compound; space group; system; functional; remark; result; lab value
Cd0.9375Zn0.0625Se–CdSe0.5S0.5 heterointerface grown on MgSe0.75Te0.25(001); -; -; HSE06 with spin–orbit coupling; -; "conduction band lineup (CdSe0.5S0.5 measured from Cd0.9375Zn0.0625Se) 0.033 eV; valence band lineup (Cd0.9375Zn0.0625Se measured from CdSe0.5S0.5) 0.204 eV; calculated band gap Eg of Cd0.9375Zn0.0625Se 1.410 eV; calculated band gap Eg of CdSe0.5S0.5 1.647 eV"; -
FeAu2InO6; C2/c; -; HSE06 hybrid DFT; -; calculated band gap Eg 2.31 eV; -
Cr2Te4O11; P21/c; -; r²SCAN+U; -; "E above hull 0.0 meV atom⁻¹; density ρ 5.10 g/cc; formation energy per atom including spin-orbit coupling -1.509 eV/atom"; -
Pd3Bi; Pmmn; -; HSE06 hybrid DFT; -; volume 17.1 A^3/atom; -
Li2TeI6; -; atomically thin sheet; mBEEF; -; conduction band minimum below the vacuum level 4.42 eV; -
SrSnO3; Cmcm, #63; -; GGA-PBEsol; -; volume 13.2 A^3/atom; SrSnO3 (Pnma): volume 13.13 Å³/atom (diffraction)
Na2Ba6Pd; Fm-3m; -; optB86b-vdW; -; volume 51.9 A^3/atom; -
La2FeRu3; R-3m, #166; -; r2SCAN meta-GGA; -; "11 component of the elastic stiffness tensor in Voigt notation 135 GPa; 12 component of the elastic stiffness tensor in Voigt notation 136 GPa; 13 component of the elastic stiffness tensor in Voigt notation 106 GPa; 33 component of the elastic stiffness tensor in Voigt notation 177 GPa; 44 component of the elastic stiffness tensor in Voigt notation 14.7 GPa; 14 component of the elastic stiffness tensor in Voigt notation 1.2 GPa"; -
Ba2Ca2BiSbO; I4mm; holes; r²SCAN with spin–orbit coupling; The undoped crystal's own electrons and holes change the coefficient by 10 μV/K or more up to 10¹⁹ per cm³ at 600 K and up to 10¹⁹ at 900 K, and the second set's often at heavier doping and lower temperature too. Those values hang on the gap, and on giving electrons and holes the same relaxation time. r2SCAN usually makes a gap too narrow. HSE06 gives these bands a gap of 0.39 eV; "S at carrier concentration 1e+18 cm⁻³ and T = 300 K 347 μV K⁻¹; S at carrier concentration 1e+19 cm⁻³ and T = 300 K 171 μV K⁻¹; S at carrier concentration 1e+20 cm⁻³ and T = 300 K 48 μV K⁻¹"; -
triclinic CuWO4; -; -; GGA-PBEsol; -; volume 11.0 A^3/atom; volume 11.02 Å³/atom (diffraction)
orthorhombic S; -; -; r²SCAN+rVV10; -; "effective mass of holes in the a direction 0.86 m_0; mh* along c 1.6 m_0; hole effective mass along the b axis 4.0 m_0"; -
SrPuO4; C2/m, #12; -; r²SCAN+U; -; "electron occupation of the 6d subshell per plutonium atom 1.5; centroid of the occupied Pu 6d PDOS (E_VBM = 0) -4.05 eV; electron occupation of the 5f subshell per plutonium atom 4.7; centroid of the occupied Pu 5f PDOS (E_VBM = 0) -2.32 eV; electron occupation of the 2p subshell per oxygen atom 4.7; centroid of the occupied O 2p PDOS (E_VBM = 0) -2.92 eV"; -